Computed values

intermetallic CuIn2 (Fddd)
functional: DFT (r2SCAN)
(ρλ)_max (worst transport axis): 12.5 ×10⁻¹⁶ Ω m²

O1-nickel dioxide, Gd_Ni center
functional: r2SCAN+rVV10 with HSE06 band edges
emission linewidth at 300 K for hole capture by the -1 charge state: 0.21 eV

Na2GeSe3 (P21/c)
functional: r2SCAN+rVV10 shifted to the HSE06 gap
refractive index along c* at a wavelength of 589 nm: 2.42
n (E ∥ b, λ = 589 nm): 2.47
real part of the refractive index for E ∥ a at 589 nm: 2.50

AgBi2SbO6 (P21/c)
functional: r2SCAN+rVV10
formation energy per atom: -1.3 eV per atom

copper manganese zirconium sulfide Cu2MnZrS4 (I-42m)
functional: DFT (r2SCAN)
elastic stiffness C11: 88.5 GPa
elastic stiffness C12: 68.7 GPa
elastic stiffness C13: 64.2 GPa
elastic stiffness C33: 91.5 GPa
elastic stiffness C44: 18.3 GPa
elastic stiffness C66: 28.8 GPa

intermetallic IrAl2 (Immm), using the NiAl2 cell parameters
functional: r2SCAN-L
DOS within ~0.2 eV of EF: 0.310 states/eV per atom
average vF: 5.610 10⁵ m/s

LaPdP (P63/mmc)
functional: r2SCAN + SOC
remark: The undoped crystal's own electrons and holes change the coefficient by 10 μV/K or more up to 10²⁰ per cm³ at 300 K, up to 10²¹ at 600 K and up to 10²¹ at 900 K, and the second set's often at heavier doping and lower temperature too. Those values, of which some even have their sign reversed, hang on the overlap, and on giving electrons and holes the same relaxation time. r2SCAN can close a real gap. HSE06 gives these bands no gap
ratio of a-axis electrical conductivity to relaxation time at 300 K without doping: 86 ×10¹⁸ per Ω m s
ratio of a-axis electrical conductivity to relaxation time at 600 K without doping: 87 ×10¹⁸ per Ω m s
ratio of a-axis electrical conductivity to relaxation time at 900 K without doping: 91 ×10¹⁸ per Ω m s
intrinsic c-axis conductivity per unit relaxation time (σc/τ) at T = 300 K: 19 ×10¹⁸ per Ω m s
intrinsic c-axis conductivity per unit relaxation time (σc/τ) at T = 600 K: 20 ×10¹⁸ per Ω m s
intrinsic c-axis conductivity per unit relaxation time (σc/τ) at T = 900 K: 22 ×10¹⁸ per Ω m s

AlSb (F-43m)
functional: rev-vdW-DF2
aggregate shear modulus: 29.2 GPa
effective isotropic Young modulus Y: 73.6 GPa
Poisson's ratio of a randomly oriented polycrystal: 0.260
elastic constant C11: 77.8 GPa
elastic constant C12: 37.6 GPa
elastic constant C13: 37.6 GPa
experimental value: shear modulus 33 GPa (polycrystal, 298 K), Young's modulus 79.4 GPa (zincblende, isotropic polycrystal average), Poisson's ratio 0.268 (isotropic average of measured elastic constants), C11 89.4 GPa (300 K), C12 44.27 GPa (single crystal, 300 K)